First-principles data

We ran r²SCAN+U on AgV2O5 (C2) and found that its heat of formation is -1.93 eV atom⁻¹. We ran r2SCAN on Ni4ErMg (F-43m) and found that its heat of formation is -0.42 eV atom⁻¹. We ran HSE06+D3 on zircon-type LuPO4 (I41/amd) and found that its heat of formation is -3.21 eV atom⁻¹. In the lab, it shows a formation enthalpy of -3.378 eV/atom (powder, 298.15 K, oxide-melt solution calorimetry). We ran r2SCAN on Ru3SrO12 (R3c) and found that its heat of formation is -1.04 eV atom⁻¹.